Experimental results

By experiment, one obtains for KH2AsO4 (tetragonal, I-42d, Z = 4) a unit cell volume of 415 Å³.
Measurements on RbIO3 (Pm-3m, Z = 1, diffraction) yield a unit cell volume of 92 Å³.
Measurements on V2Te2O9 (P21/c, 52 atoms per cell, diffraction) yield a unit cell volume of 691 Å³.
Measurements on EuAgAs (P63/mmc, 6 atoms per cell, diffraction) yield a unit cell volume of 143 Å³.